Computed values

With PET-MAD-S 1.6 (machine-learned potential), we obtain for Pb [Im-3m] a mean atomic volume of 31.3 Å3/atom. In experiments on Pb (Fm-3m), the volume is 30.33 Å³/atom (diffraction).
With PBEsol, we obtain for Ti2Co2Ag [Immm] a mean atomic volume of 13.9 Å3/atom.
With r2SCAN, we obtain for Ba6Sr8Ir [R-3] a mean atomic volume of 57.1 Å3/atom.
Calculations on BaNiRuAs2 [I-4m2] with r2SCAN yield a mean atomic volume of 20.7 Å3/atom.
Calculations on NbRuIn2Sn3 [Pmm2] with r2SCAN yield a mean atomic volume of 25.5 Å3/atom.
Calculations on C6H16Cu2N2O12 [P-1] (at 1.5 gigapascals) with r2SCAN+rVV10 yield a mean atomic volume of 8.2 Å3/atom. As measured, C6H16Cu2N2O12 (P-1) at ambient pressure has a volume of 9.22 Å³/atom (293 K, diffraction).
Calculations on FeTaO4 [P2/c] with r2SCAN+U yield a mean atomic volume of 10.9 Å3/atom.
With MACE-MPA-0 (machine-learned potential), we obtain for MnFeAl2 [P4/mmm] (under biaxial strain of +2% in the (100) plane) a mean atomic volume of 12.7 Å3/atom.
With HSE06, we obtain for Ta5Rh [Cmmm] (+1% [100] uniaxial strain) a mean atomic volume of 17.2 Å3/atom.
Calculations on Cr10Rh3Al2 [I4/mmm] with r2SCAN yield a mean atomic volume of 13.6 Å3/atom.
With PET-OMAD-S+D3(BJ) (machine-learned potential), we obtain for C8H6N2O2S4 [P-1] a mean atomic volume of 11.5 Å3/atom. In the lab, it shows a volume of 12.81 Å³/atom (298 K, diffraction).
With PBEsol, we obtain for Fe5Ga [C2/m] (+2.4% [010] uniaxial strain) a mean atomic volume of 11.5 Å3/atom.
Calculations on HfAu [P4/nmm] with MACE-MPA-0 (a learned potential that was trained on PBE), at its own relaxed structure and not DFT's yield a mean atomic volume of 19.2 Å3/atom.
Calculations on AuSe [I4/m] with SevenNet-0 (machine-learned potential) yield a mean atomic volume of 27.6 Å3/atom. When AuSe (C2/m) is measured, the volume is 23.02 Å³/atom (diffraction).
With r2SCAN, we obtain for AgCrPuO6 [P-31c] a mean atomic volume of 12.5 Å3/atom.
With r2SCAN, we obtain for KLaBr4 [P4/mmm] a mean atomic volume of 34.3 Å3/atom.